Computed values

We ran r²SCAN on CsF<sub>6</sub>MgPu (Imma) and found that its magnetic moment per atom is 0.56 Bohr magnetons per atom. We ran r²SCAN on Fe<sub>2</sub>MnV<sub>3</sub> (Cmmm) and found that its magnetic moment per atom is 0.30 Bohr magnetons per atom. We ran r2SCAN+rVV10 on CuMg<sub>2</sub>Se<sub>6</sub> (Pnnm) (remark: the magnetic order is undecided) and found that its magnetic moment per atom is 0.05 Bohr magnetons per atom. When Ca<sub>2</sub>SrZn (Pnma) is calculated with r²SCAN, the magnetic moment per atom is 0.00 Bohr magnetons per atom. When K4Fe3F12 (C2/m) is calculated with r2SCAN+U, the magnetic moment per atom is 0.32 Bohr magnetons per atom. Measurements on K4Fe3F12 (R-3m) find a net moment of 0.285 μB/atom (at 10 K, by magnetisation and neutron diffraction, on a powder). When CrGd<sub>6</sub>S<sub>14</sub>Si<sub>2</sub> (P1) is calculated with r²SCAN, the magnetic moment per atom is 0.00 Bohr magnetons per atom. We ran r²SCAN on CoPY (I4<sub>1</sub>md) and found that its magnetic moment per atom is 0.22 Bohr magnetons per atom. When Fe<sub>2</sub>Ge<sub>2</sub>N<sub>6</sub>Ra<sub>3</sub>Ti<sub>2</sub>Zr (P4/nmm) is calculated with r²SCAN (remark: the magnetic order is undecided), the magnetic moment per atom is 0.00 Bohr magnetons per atom. When C<sub>2</sub>Hf<sub>2</sub>PTa (P6<sub>3</sub>mc) is calculated with r²SCAN, the magnetic moment per atom is 0.00 Bohr magnetons per atom. We ran mBEEF on Co<sub>2</sub>Si<sub>2</sub>U (Fmmm) (ε<sub>biax</sub> = +3% in the (001) plane) and found that its magnetic moment per atom is 0.26 Bohr magnetons per atom. When cubic Laves phase Co<sub>2</sub>Lu is calculated with r²SCAN, the magnetic moment per atom is 0.73 Bohr magnetons per atom. When In<sub>5</sub>Ni<sub>2</sub>Ti (I4/mmm) is calculated with r²SCAN, the magnetic moment per atom is 0.00 Bohr magnetons per atom.